Formula & Symmetry & Method & Incompressibility [GPa] & observed \\
\hline
1T-S₂Zr & P-3m1 & r2SCAN+rVV10 & 37 & bulk modulus 32.7 GPa (powder, synchrotron XRD without pressure medium) \\
YNi₄Ga₆ intermetallic & P-6m2 & r²SCAN & 132 & - \\
LaZrZn₁₇ intermetallic & R3m & r²SCAN & 99 & - \\
iron cobalt gallium germanide (Fe₄Co₈Ga₃Ge) & R-3m & r²SCAN & 207 & - \\
hP12-WB2 & P63/mmc & r2SCANh & 346 & bulk modulus 349 GPa (powder, ultrasonic) \\
Ti2MoC3 & Pnma & r²SCAN & 285 & - \\
HfZr2Ni2 & C2/m & r²SCAN & 129 & - \\
NaRhSSe & R3m & GGA-PBEsol & 65 & - \\